PdLa2O4 [P4/ncc]; hybrid DFT (HSE06); calculated least direct gap 3.26 eV; calculated band gap with spin-orbit coupling 3.23 eV
AuRhRu2La6 [R3]; DFT (r2SCAN); states at the Fermi level per eV per atom of its element (La 5d) 0.54; states at the Fermi level per eV per atom of its element (La 4f) 0.056; states at the Fermi level per eV per atom of its element (Ru 4d) 0.22; states at the Fermi level per eV per atom of its element (Rh 4d) 0.13; states at the Fermi level per eV per atom of its element (Au 5d) 0.034
ScYO4 [Cm], under an applied pressure of 6 GPa; r2SCAN+D3(BJ)-ATM; volume 11.3 Å³/atom
PdSiTe3 [C2/m]; r2SCAN+rVV10; nearest neighbours (Si–Te) 2.52 Å; nearest neighbours (Pd–Te) 2.62 Å
In2AuCuTe4 [I-4]; hybrid DFT (HSE06); calculated band gap 0.57 eV
HfZrO4 [Pc], Sc on Hf's site next to Ti on Hf's site, an ordered alloy; hybrid DFT (HSE06) (remark: the host may rearrange around Sc_Hf–Ti_Hf(+1)); transition level above valence band (+1/0) 0.49 eV; transition level below conduction band (+1/0) 5.09 eV
Ir9Fe2Cr [P4/mmm]; DFT (r2SCAN); states at the Fermi level per eV per atom of its element (Cr 3d) 0.83; states at the Fermi level per eV per atom of its element (Fe 3d) 0.64; states at the Fermi level per eV per atom of its element (Ir 5d) 0.79
KFrSe5 [Cm]; r2SCAN+rVV10 shifted to the HSE06 gap; calculated onset above band gap 0.23 eV; onset of direct absorption at 10 per μm 2.21 eV; direct absorption at 589 nm 4.8 per μm; efficiency of an ideal solar cell 0.5 μm thick by direct absorption 20.0 %
4H-silicon carbide, Sr on the C site, at (0, 0, 0.19), Wyckoff 2a; hybrid DFT (HSE06) (remark: further charges may be stable); transition level above valence band (+1/-1) 2.68 eV; transition level below conduction band (+1/-1) 0.46 eV
AuAgS [P2_1/m]; DFT (r2SCAN); volume 22.8 Å³/atom
WC-type osmium monoboride; DFT (r2SCAN); bulk modulus 374 GPa [experiment: bulk modulus = 431 GPa (powder)]
Sn3GaPd2Sc3 [P-6], lattice parameters set to Sc3Pd2Al3Ga values; PBEsol+D3(BJ)-ATM; density of states within about 0.2 eV of the Fermi level 0.378 states/eV per atom